Mg12Pd6Ga [R-3, #148]; r2SCAN; Ga quadrupolar coupling constant CQ (absolute value) 1.36 MHz; Ga NQR frequency ν_NQR (highest line) 0.680 MHz
InAlS2 [C2/m, #12], evaluated at temperature T = 300 K; r2SCAN+rVV10; intragrain lattice thermal conductivity along a for a grain size of 100 nm 0.73 W m-1 K-1; phonon thermal conductivity in the b direction inside one 100 nm grain 3.8 W m-1 K-1; lattice thermal conductivity along the c axis within a single 100 nm grain 0.74 W m-1 K-1
K2AgF4 [P21/c]; r2SCAN; K-site Vzz -1.54 ×10²¹ V/m²; quadrupole asymmetry parameter for potassium 0.25; K quadrupolar coupling constant CQ (absolute value) 2.25 MHz; K NQR frequency ν_NQR (highest line) 1.14 MHz; Ag-site Vzz -10.1 ×10²¹ V/m²; quadrupole asymmetry parameter for silver 0.13
Sc4GeTe3 [Cmmm, #65]; r2SCAN+rVV10; mass density 5.45 g/cc; decomposition energy ΔEd (compound minus competing phases) 13 meV atom⁻¹; cohesive energy Ec 4.84 eV per atom; total DOS at the Fermi energy 0.48 per eV per atom
SrCa(O2)2 [C2, #5]; r2SCAN; Sr phonon band center 154 cm^-1; Ca phonon band center 220 cm^-1; O phonon band center 371 cm^-1
Tl2PdBrCl3 [Amm2, #38]; r2SCAN+rVV10; calculated SOC-corrected minimum direct gap 1.41 eV
Cu2HgSnTe4 [I-42m], (112) surface; r2SCAN+rVV10; surface energy per unit area 0.5 J m-2
luzonite-type In3GaAs4 [P-43m, #215], As monovacancy, at the defect's most favorable μ limit; r2SCAN+rVV10 with HSE06 band edges; ΔEf(q = +3) with the Fermi energy at the VBM 1.94 eV; ΔEf(q = +2) with the Fermi energy at the VBM 2.01 eV; ΔEf(q = +1) with the Fermi energy at the VBM 1.60 eV; ΔEf(q = 0) with the Fermi energy at the VBM 2.18 eV; ΔEf(q = -1) with the Fermi energy at the VBM 2.87 eV
SrMgP3O2N5 [P21/c, #14], antisite Mg on the Sr sublattice, at the defect's most favorable μ limit; r2SCAN with HSE06 band edges; E_form (EF at midgap) 1.08 eV
In3NPAs [Cm, #8], substitutional O impurity at the P site (site 1 of 2), substituted fraction x = 1/6; HSE06; calculated gap between the highest occupied and lowest unoccupied levels 0.000 eV
Y2HfO5 [Cmcm], at 600 K; r2SCAN; frequency ω at which the normalized cumulative κL of 100 nm grains reaches 50% 79 cm^-1; frequency ω at which the normalized cumulative κL of 100 nm grains reaches 90% 286 cm^-1
Hf2Si (dihafnium silicide) [I4/mcm, #140], substitutional Co impurity at the Hf site, substituted fraction x = 1/16; r2SCAN+rVV10; electronic DOS in a window of about ±0.4 eV centered on the Fermi energy 0.504 states/eV per atom; DOS spin polarization near EF 3.94 %; net spin magnetisation per cell 2.491 μB; highest spin moment of any atom 1.824 μB
CdZnO2 [Pmn21, #31]; r2SCAN + SOC (remark: The undoped crystal's own electrons and holes change the coefficient by 10 μV/K or more up to 10¹⁹ per cm³ at 600 K and up to 10²⁰ at 900 K, and the second set's often at heavier doping and lower temperature too. Those values, of which some even have their sign reversed, hang on the gap, and on giving electrons and holes the same relaxation time. r2SCAN usually makes a gap too narrow. HSE06 gives these bands a gap of 1.47 eV); σ/τ (undoped, 300 K) 0.0018 ×10¹⁸ per Ω m s; σ/τ (undoped, 600 K) 0.18 ×10¹⁸ per Ω m s; σ/τ (undoped, 900 K) 0.98 ×10¹⁸ per Ω m s
Cu2InAlSe2S2 [C2, #5]; r2SCAN; C44 39.1 GPa; C55 17.9 GPa; C66 40.5 GPa; C15 1.2 GPa; C25 0.1 GPa; C35 -0.2 GPa
Sc2ZrNi4Si4 [Immm, #71]; r2SCAN; average Bader volume per Sc atom 10.0 Å^3; average Bader volume per Zr atom 14.2 Å^3; average Bader volume per Ni atom 13.5 Å^3; average Bader volume per Si atom 16.5 Å^3
Zn3BeSe4 [P-43m, #215], electron self-trapping; r2SCAN (remark: no self-trapped carrier was found); energy gain upon self-trapping 0.00 eV
Ba8Pd3As [R-3m, #166]; r2SCAN+rVV10; B/G ratio 2.51; longitudinal speed of sound 2.22 km/s; shear wave velocity 1.13 km/s; average acoustic velocity 1.27 km/s; θD 105 K; minimal lattice thermal conductivity (k_min) 0.19 W m-1 K-1
C8H9BCuF6N4 [P4/nbm, #125]; r2SCAN + SOC; orbital contribution to the Cu magnetic moment with spins oriented along the c axis 0.064 μB; orbital moment of Cu for a-axis magnetisation 0.024 μB
Li4WO5 [P-1, #2], substitutional Tb impurity at the Li site, Wyckoff site 2i, x = 0.07, y = 0.19, z = 0.7; r2SCAN with HSE06 band edges (remark: further charges may be stable); ZPL for capture of a valence-band hole (initial charge state +1) 3.53 eV; Franck–Condon shift for hole capture at charge +1 1.16 eV; mean phonon energy ħω for hole capture at q = +1 74 meV; lower-bound estimate of the Huang–Rhys parameter S for hole trapping in charge state +1 15.7; crossing-point barrier for nonradiative multiphonon hole capture by the center in charge state +1 1.21 eV; Eem (radiative h⁺ capture, initial charge +1) 2.37 eV
BaSrPt8B2 [P6/mmm, #191]; r2SCAN; optical absorption per unit volume of a small spherical particle in water between 400 and 700 nm 17 μm²/μm³; optical absorption per unit volume of a small spherical particle in water between 700 and 1350 nm 5.0 μm²/μm³
MnPtAl [P63/mmc, #194]; r2SCAN; Mn 3d orbital occupancy per atom 5.5; occupied Mn 3d band center relative to the Fermi level -3.21 eV; Pt 5d orbital occupancy per atom 9.1; occupied Pt 5d band center relative to the Fermi level -4.08 eV; Al 3p orbital occupancy per atom 2.5; occupied Al 3p band center relative to the Fermi level -3.96 eV
NaHoF4 (sodium holmium tetrafluoride) [P-1, #2]; r2SCAN0 (remark: 4f levels left out); calculated bandgap 10.5 eV
InGa5P3As3 [P3m1, #156], at the lattice parameters of InGa5P3Sb3; PBEsol; lowest zone-center optical phonon frequency (negative if imaginary) 37.56 cm^-1
CoNi3Si4 [Pmc21]; PBEsol; E_form -0.6 eV per atom
AgCd2GaS4 [Pmn21]; r2SCAN; Fröhlich α (electrons) 0.518; electron polaron binding energy 18 meV; electron polaron effective mass 0.19 m_e; hole Fröhlich parameter αh 1.34; polaron binding energy Ep (holes) 48 meV; hole-polaron mass m_pol 1.3 m_e
Rb2Pd3Se4 [Fddd, #70]; r2SCAN+rVV10 with HSE06 band edges (remark: only lower bounds); p-type doping limit above the VBM -0.77 eV; EC − EF at the n-type dopability limit -0.33 eV
Rh2Pt6Sn [P42/mnm, #136]; r2SCAN; average interband dielectric loss factor ε″ over the 800–2500 nm band 56
Na2Zn2O3 [P43212]; r2SCAN + SOC; spin-orbit-induced spin splitting in the valence band 5 meV; valence-band linear Rashba/Dresselhaus spin-splitting coefficient 0.13 eV Å; energy separation of the spin-split conduction bands 0.00 meV
Sr2Zr7O16 [R-3, #148]; r2SCAN; mean αL (100 K) 3.2 ×10⁻⁶ K⁻¹; mean αL (200 K) 6.0 ×10⁻⁶ K⁻¹; mean αL (300 K) 7.4 ×10⁻⁶ K⁻¹; mean αL (400 K) 8.1 ×10⁻⁶ K⁻¹; mean αL (500 K) 8.5 ×10⁻⁶ K⁻¹; mean αL (700 K) 8.9 ×10⁻⁶ K⁻¹
TaB (tantalum monoboride) [Cmcm, #63]; r2SCAN + SOC (remark: The undoped crystal's own electrons and holes change the coefficient by 10 μV/K or more up to 10²¹ per cm³ at 300 K, up to 10²¹ at 600 K and up to 10²¹ at 900 K, and the second set's often at heavier doping and lower temperature too. Those values, of which some even have their sign reversed, hang on the overlap, and on giving electrons and holes the same relaxation time. r2SCAN can close a real gap. HSE06 gives these bands no gap); intrinsic Seebeck coefficient at 300 K with DOS scattering -2 μV K⁻¹; intrinsic Seebeck coefficient at 600 K with DOS scattering -3 μV K⁻¹; intrinsic Seebeck coefficient at 900 K with DOS scattering -4 μV K⁻¹
CsBiS2 [R3m, #160]; HLE16; electron effective mass m* 0.38 m_e
zinc-blende HgSe [F-43m]; r2SCAN; bulk modulus B0 50 GPa [experiment: bulk modulus = 51.6 GPa (zinc blende, high-pressure elastic constant measurement)]